DFT results

crystal	space group	system	expt.	theory	result
Cu4SnP10	#160	-	-	r2SCAN meta-GGA	strongest Raman line 101 cm-1; strongest Raman line percent of area 37; strongest Raman line efficiency 31000 ×10⁻⁹ per cm per sr; total Raman efficiency 83000 ×10⁻⁹ per cm per sr; mean electronic permittivity 14.31
Mg3CdTe4	P-43m	at 2 GPa	Mg3CdTe4 (alloy, F-43m): band gap 2.8 eV (film)	AK13	calculated smallest direct gap 3.203 eV